DFT results

formula & symmetry & system & method & remark & result & lab value \\
\hline
ZrSiSb & No. 129 & - & r2SCAN+rVV10 & - & net magnetic moment 0.00 μB per atom & - \\
ScLiTe2 & No. 156 & - & r2SCAN, of the electrons alone, at long wavelengths & - & birefringence 0.627; refractive index 2.789 & - \\
IrEuSb & No. 62 & - & DFT (r2SCAN) & - & net magnetic moment 0.00 μB per atom & - \\
ordered In0.25Ga0.25Al0.5P & No. 111 & - & DFT-LDA & doubtful & mean electron effective mass 0.19 electron masses & - \\
hcp Zn & No. 194 & - & DFT (PBEsol) & - & lowest optical phonon at the zone centre (negative if imaginary) 73.10 cm⁻¹ & - \\
NiMn2Ba2Sb4 & No. 99 & - & DFT (PBE) & - & volume 26.9 Å³ per atom & - \\
Cd2Pt2Sr & No. 139 & - & phonons alone in r2SCAN, at 300 K & - & mean free path of electrons at 300 K in r2SCAN 14.9 nm & - \\
BaAgSeF & P4/nmm & - & hybrid DFT (HSE06) & - & calculated band gap 2.33 eV & - \\
AlNiPu & No. 189 & - & DFT (r2SCAN) & - & volume 17.8 Å³ per atom & - \\
RbMn2AlO6 & P1 & - & hybrid DFT (HSE06) & - & calculated least direct gap 4.22 eV & - \\
SnIn2Sr & No. 123 & - & DFT (r2SCAN) & - & formation energy -0.40 eV per atom & - \\
Co2PdF6 & P42/mnm & - & r2SCAN+U & - & calculated least direct gap 2.00 eV & - \\
Sn2SrCl6 & No. 19 & - & hybrid DFT (HSE06) & - & calculated least direct gap 4.36 eV & - \\
ordered In0.5Al0.5P & No. 31 & - & r2SCANh & - & volume 22.8 Å³ per atom & - \\
HgK2Br4 & No. 4 & - & r2SCAN+rVV10 & - & formation energy -1.36 eV per atom & HgK2Br4 (phase not stated): formation enthalpy -963.6 kJ/mol \\
AuK3O & No. 221 & ε_biax = -1.5% in the (001) plane, all other strains zero & DFT (PBEsol) & doubtful & mean electron effective mass 0.33 electron masses & - \\
Pb2SrSe3 & No. 164 & - & r2SCAN+rVV10 & - & formation energy -1.23 eV per atom & - \\
ordered Si0.5Ge0.5 & No. 40 & uniaxial [010] strain of -2% & MACE-MPA-0 (machine-learned potential) & without LO-TO splitting & highest zone-center phonon frequency 404 cm⁻¹ & Si0.5Ge0.5 (diamond-type random alloy, Fd-3m): highest zone-centre phonon 490 cm⁻¹ (film, 300 K, Raman scattering) \\
KI & Fm-3m & at 3 GPa & GW (G0W0@PBE) & - & calculated band gap 6.39 eV & KI (rocksalt, Fm-3m) at ambient pressure: band gap 6.0 eV \\
PtHfSi & No. 216 & -1.2% equibiaxial strain in (001) & DFT (PBEsol) & - & calculated band gap 1.28 eV & - \\
Al2Co2FeTi & No. 156 & - & DFT (r2SCAN) & - & density 6.50 g/cm³; cohesive energy 4.80 eV/atom & - \\
WMoSTe3 & P3m1 & Sc substituting for Mo, 1 in 4 & rVV10 & - & substitution energy -0.37 eV & - \\
ZnRuTh2 & No. 38 & - & DFT (r2SCAN) & - & density 11.00 g/cm³; cohesive energy 5.29 eV/atom; states at Fermi level 0.741 per eV per atom & - \\
rutile SnO2 & P42/mnm & -1% biaxial strain in the (001) plane & PBEsol+D3 & - & lowest optical phonon at the zone centre (negative if imaginary) -27.45 cm⁻¹ & - \\
HgIBr & P213 & - & r2SCAN+rVV10 & - & density 5.93 g/cm³; energy above competing phases 55 meV/atom; cohesive energy 1.61 eV/atom & - \\
NaPd2In3 & R-3m & - & the learned potential PET-MAD, at its own relaxed structure and not DFT's & - & volume, as a learned potential alone relaxes it 23.37 Å³ per atom; formation energy, as a learned potential alone relaxes it -0.381 eV per atom; energy above rivals, as a learned potential alone relaxes it 118 meV per atom & - \\
Eu2Sr2Sb2O & No. 139 & - & PBEsol with Hubbard-I f levels & - & calculated gap in the Hubbard-I limit, where it is zero or a 4f level sets it 1.2 eV & - \\
PtTlO3 & No. 12 & - & rev-vdW-DF2 & - & density 8.51 g/cm³; energy above competing phases 142 meV/atom & - \\
TiK2S3 & No. 44 & - & r2SCAN+rVV10 & - & calculated band gap 1.74 eV & - \\
ZnTe & - & +0.8% equibiaxial strain in (001) & SevenNet-l3i5 (machine-learned potential) & - & energy relative to the unstrained cell 0.566 meV/atom; mean in-plane stress, positive in tension 0.386 GPa & - \\
PtCo2Cs2Se4 & No. 69 & - & r2SCAN+rVV10 & - & volume 26.8 Å³ per atom & - \\
β-Mg3As2 & P-3m1 & - & DFT-LDA & - & bulk modulus 59 GPa & - \\